At the TM level, A15 V<sub>3</sub>Ge (space group Pm-3n, #223) (-1.5% uniaxial deformation along [001]) shows a cell volume per atom of 13.1 Å³ per atom. When unstrained V3Ge (Pm-3n) is measured, the volume is 13.61 Å³/atom (diffraction).

According to WC, ZnNiCoMn (space group F-43m, #216) has a cell volume per atom of 11.4 Å³ per atom.

At the rev-vdW-DF2 level, Sn<sub>5</sub>S<sub>2</sub>Se<sub>4</sub>Te<sub>4</sub> (space group P3m1, #156) shows a cell volume per atom of 27.6 Å³ per atom.

At the PET-OMat-S (machine-learned potential) level, Ga<sub>3</sub>B<sub>2</sub>Sb<sub>5</sub> (space group R3m, #160) shows a cell volume per atom of 25.0 Å³ per atom.

According to HSE06, TlSe-type thallium indium ditelluride (external pressure of 1.5 GPa) has a cell volume per atom of 31.9 Å³ per atom. When TlInTe2 (I4/mcm) at ambient pressure is measured, the volume is 32.38 Å³/atom (diffraction).

At the r²SCAN level, Pt<sub>7</sub>Li (space group Fm-3m, #225) shows a cell volume per atom of 14.8 Å³ per atom. Measurements on it find a volume of 14.41 Å³/atom (diffraction).

At the PBEsol level, Cr<sub>3</sub>Ge (space group P6<sub>3</sub>/mmc, #194) shows a cell volume per atom of 11.8 Å³ per atom.

According to PBEsol, SnHg4Se4Te (space group I-4m2) has a cell volume per atom of 31.5 Å³ per atom.

At the r2SCAN+U level, Ti<sub>3</sub>FeNaO<sub>8</sub> (space group Cm, #8) shows a cell volume per atom of 11.2 Å³ per atom.

At the r²SCAN level, PdMg<sub>4</sub>Ba (space group Pmma, #51) shows a cell volume per atom of 26.5 Å³ per atom.

According to r²SCAN, AlRb<sub>5</sub>O<sub>4</sub> (space group Pbca, #61) has a cell volume per atom of 22.1 Å³ per atom.

At the r²SCAN level, BaPt3Ni2 (space group P6/mmm) shows a cell volume per atom of 17.4 Å³ per atom.

According to revPBE+D3, LuCo3B2 (space group P6/mmm) has a cell volume per atom of 10.3 Å³ per atom. In experiments on it, the volume is 10.77 Å³/atom (diffraction).

According to r²SCAN, Al<sub>3</sub>CuCa (space group I4mm, #107) has a cell volume per atom of 18.9 Å³ per atom.

According to r²SCAN, AlCuCoRu (space group P4mm, #99) has a cell volume per atom of 12.3 Å³ per atom.

At the r2SCAN+rVV10 level, Pb<sub>3</sub>CdZn<sub>2</sub>O<sub>12</sub>H<sub>6</sub> (space group P2<sub>1</sub>/c, #14) shows a cell volume per atom of 10.0 Å³ per atom.

At the r²SCAN level, a random alloy of Ba1.286Sr0.714In2O5 (space group Ima2) shows a cell volume per atom of 16.5 Å³ per atom.

At the r²SCAN level, TaMn<sub>2</sub>Na<sub>3</sub>Se<sub>6</sub> (space group C2/m, #12) shows a cell volume per atom of 22.2 Å³ per atom.

At the r2SCAN+D3(BJ) level, C2H8IN (space group C2/m) shows a cell volume per atom of 11.2 Å³ per atom.

According to TM, Pd<sub>2</sub>ZrMg (space group Fm-3m, #225) has a cell volume per atom of 17.1 Å³ per atom.

At the rev-vdW-DF2 level, PdBr<sub>4</sub> (space group I4<sub>1</sub>md, #109) shows a cell volume per atom of 27.1 Å³ per atom.

At the MACE-MPA-0 (machine-learned potential) level, Al<sub>4</sub>BN<sub>4</sub>Sb (space group R3m, #160) shows a cell volume per atom of 12.2 Å³ per atom.

According to r²SCAN, Zn<sub>2</sub>CdCaS<sub>4</sub> (space group Amm2, #38) (-0.75% uniaxial deformation along [100]) has a cell volume per atom of 23.4 Å³ per atom.

According to PBEsol, BiSbSe3 (space group Cc) has a cell volume per atom of 26.9 Å³ per atom.